Simulation summary

Rb2AgFeCl6 in I4/mmm, tetragonal / r²SCAN+U+rVV10 / magnetic polarization J 0.00 T
rock salt PbSe in Fm-3m, cubic, -1% biaxial strain in the (111) plane / SCAN / cell volume per atom 28.8 Å^3/atom [experimental value: unstrained PbSe (Fm-3m): volume = 28.71 Å³/atom (diffraction)]
La4MgZn5 in P4/m / PBE / theoretical density 5.77 g/cm3 / energy relative to competing phases 63 meV atom⁻¹ / atomization energy per atom 2.66 eV atom⁻¹ / DOS at the Fermi level 0.87 per eV per atom
LiCoSeCl in P4/nmm / r²SCAN+rVV10 / highest magnetic moment on any atom 1.50 μB / magnetic polarization J 0.00 T / magnitude of the spin polarisation P at the Fermi energy 0.0 % / energy by which FM order is favored over the best competing order -26.8 meV per magnetic atom